[rigid-ion Morse (force field)] Ba3Sn2O7 [Cmmm], -1.6% biaxial strain in the (100) plane (remark: doubtful: it relaxed to a cell whose proportions differ from the given one's by over 8%): energy relative to the unstrained cell = 4.529 meV/atom, mean in-plane stress, positive in tension = -3.169 GPa
[r²SCAN+rVV10] C14H18ClN3O4 [P-1]: energy above hull = 188 meV/atom, cohesive energy = 4.74 eV/atom, density = 1.51 g/cm³
[r2SCAN] Ni₂GaGe₃ [C222₁, no. 20], (221) face, nonmagnetic calculation: surface energy = 1.19 J/m²
[PBEsol] Zn₃STe₂ [Imm2, no. 44]: lowest optical phonon at the zone centre (negative if imaginary) = 54.00 cm⁻¹
[r2SCAN] K₂TeBr₄I₂ [C2/m, no. 12], -1% (010) biaxial strain: volume = 37.5 Å³ per atom
[r²SCAN+rVV10 with HSE06 band edges] orthorhombic iron diphosphide (101)/orthorhombic calcium zirconate (010): valence offset (film less substrate) = 2.69 eV, conduction offset (film less substrate) = -1.33 eV
[r2SCAN] rutile TiO₂, missing titanium atom (remark: sensitive to the host's soft mode; the host may rearrange around v_Ti(0)): metastable transition level above valence band (0/-1) = 0.64 eV
[r2SCAN] Cu3SbS3 [P21/c]: electrons per atom (filled shells, Cu 3d) = 9.8, band centre from the valence band top (filled shells, Cu 3d) = -2.24 eV, electrons per atom (filled shells, Sb 5s) = 1.8, band centre from the valence band top (filled shells, Sb 5s) = -9.03 eV, electrons per atom (filled shells, Sb 5p) = 2.5, electrons per atom (filled shells, S 3p) = 4.8
[GW (G₀W₀@r²SCAN)] Sc₃VO₆ [R-3, no. 148]: calculated band gap = 2.22 eV
[r²SCAN+rVV10 and r²SCAN] MgCdSn2As4 [I-4]: elastic constant (C11) = 78.1 GPa, elastic constant (C12) = 45.7 GPa, elastic constant (C13) = 46.4 GPa, elastic constant (C33) = 75.6 GPa, elastic constant (C44) = 34.6 GPa, elastic constant (C66) = 32.8 GPa
[DD-r²SCANH with spin-orbit coupling] Li₂GeSe₃ [Amm2, no. 38]: excess of the least direct gap over the band gap by DD-r2SCANH = 0.08 eV
[r2SCAN] La₈Ga₂Sb [C2/m, no. 12]: mean Bader basin volume (La) = 29.7 Å³, mean Bader basin volume (Ga) = 31.0 Å³, mean Bader basin volume (Sb) = 42.9 Å³
[r2SCAN] Mg2ZnTe3 [P63/mcm]: volume = 27.7 Å³ per atom
[PET-OMat-S (machine-learned potential)] CaFeAgSi₂ [I-4m2, no. 119] (remark: not the ground state): bulk modulus = 86 GPa
[HSE12s] CaNi₂In₂ [C2/m, no. 12], (010) face, 11.9 Å thick (remark: doubtful: it includes the strain energy of another functional's geometry): surface energy = 0.99 J/m²
[r2SCAN] Ti5GaSb3 [P63/mcm]: nearest neighbours (Ti–Ga) = 2.60 Å, nearest neighbours (Ti–Ti) = 2.75 Å, nearest neighbours (Ti–Sb) = 2.81 Å
[HSE06] Co₂VO₅ [Cc, no. 9]: mean altermagnetic splitting in HSE06 = 0.064 eV
[r2SCAN] GaAlAsSb [P-4m2], Si substituting for As, 1 in 8: lattice constant a = 4.170 Å, lattice constant c = 11.89 Å, mean distance from the doped site to its 4 nearest neighbours = 2.431 Å, change in volume per atom = -0.114 %
[r²SCAN+rVV10] orthorhombic tin monosulfide (100) grown on monoclinic arsenic triselenide (010): work of separation = 0.35 J/m², shortest distance across = 3.32 Å, interface dipole = -0.06 eV
[r²SCAN+rVV10] RbHC₄O₄Cl₆ [C2/c, no. 15]: elastic constant (C44) = 8.5 GPa, elastic constant (C55) = 9.5 GPa, elastic constant (C66) = 8.4 GPa, elastic constant (C15) = 3.1 GPa, elastic constant (C25) = -3.2 GPa, elastic constant (C35) = 2.3 GPa
[r2SCAN] AlN [F-43m, no. 216], -3% uniaxial deformation along [110], cell otherwise fixed: lowest optical phonon at the zone centre (negative if imaginary) = 679.7 cm⁻¹, mean electronic relative permittivity = 4.218, long-wavelength refractive index (mean over directions) = 2.054; vs measured: unstrained AlN (wurtzite, P63mc): refractive index 2.15 (300 K, infrared); unstrained AlN (zinc blende, F-43m): electronic permittivity 4.2
[HSE06+D3] Hf3S5Se [Cm], +0.75% shear strain between [010] and [100]: calculated smallest direct gap = 1.909 eV, hole mass (harmonic mean over directions) = 0.343 m_e, energy relative to the unstrained cell = 0.078 meV/atom, shear stress = 0.135 GPa; vs measured: unstrained Hf3S5Se (alloy, P-3m1): band gap 1.73 eV (300 K, optical absorption edge)
[r²SCAN with HSE06 band edges] Li8Ta2O9 [P-1], F on O's site, site 2i at 0.02 0.35 0.86, in the growth that favours it most (remark: further charges may be stable): formation energy with Fermi level in mid gap = -0.70 eV
[r²SCAN+rVV10] WSeTe/ZrSSe heterobilayer (remark: unreliable, as it has next to no gap): binding energy = 16.29 meV/Å², spacing = 3.661 Å, interface dipole = -0.488 eV
[r²SCAN+U] Sr4Fe4O11 [Pnnm]: electron density of states mass = 1.1 m_e, effective density of conduction states at 300 K = 3e+19 per cm³, distance to the next conduction band of its spin = 0.35 eV, hole mass = 1.3 m_e, hole density of states mass = 3.8 m_e, effective density of valence states at 300 K = 1.9e+20 per cm³
[r2SCAN] Ba₂LaOsO₆ [C2/m, no. 12]: energy above hull = 0.0 meV/atom, cohesive energy = 5.99 eV/atom, density = 7.35 g/cm³, formation energy with spin-orbit coupling = -2.679 eV/atom
[r2SCAN] NiAs-type CrSb, (10-10) face, Sb-terminated, with 2 Cr beneath: outer atoms move out from slab middle (Sb) = -0.09 Å
[r²SCAN+U] Ca₂BiCrO₆ [Cmc2₁, no. 36]: energy above hull = 0.0 meV/atom, density = 5.00 g/cm³, formation energy with spin-orbit coupling = -2.396 eV/atom
[r2SCAN] TiTaGeC [P6₃mc, no. 186]: resistivity times mean free path along worst axis = 18.2 ×10⁻¹⁶ Ω m²
[r²SCAN+rVV10] indium (101)/lanthanum oxide (0001) stack (remark: this method failed a lab check: a work of adhesion's change between two substrates): work of separation = 0.59 J/m², work of adhesion (at most twice the metal's surface energy) = 0.59 J/m², contact angle = 82 degrees
[r2SCAN] Gd₂GeWO₈ [I-4, no. 82]: electron density of states mass = 3.9 m_e, effective density of conduction states at 300 K = 1.9e+20 per cm³, distance to the next conduction band of its spin = 0.68 eV, distance to the conduction bottom of the other spin = 0.03 eV, hole mass = 5.0 m_e, hole density of states mass = 12 m_e
[HSE06] TiTaO4, (010) film, about 11 Å thick (on the ordered crystal's own axes), with Se for the outermost O (remark: doubtful): electron affinity = 4.48 eV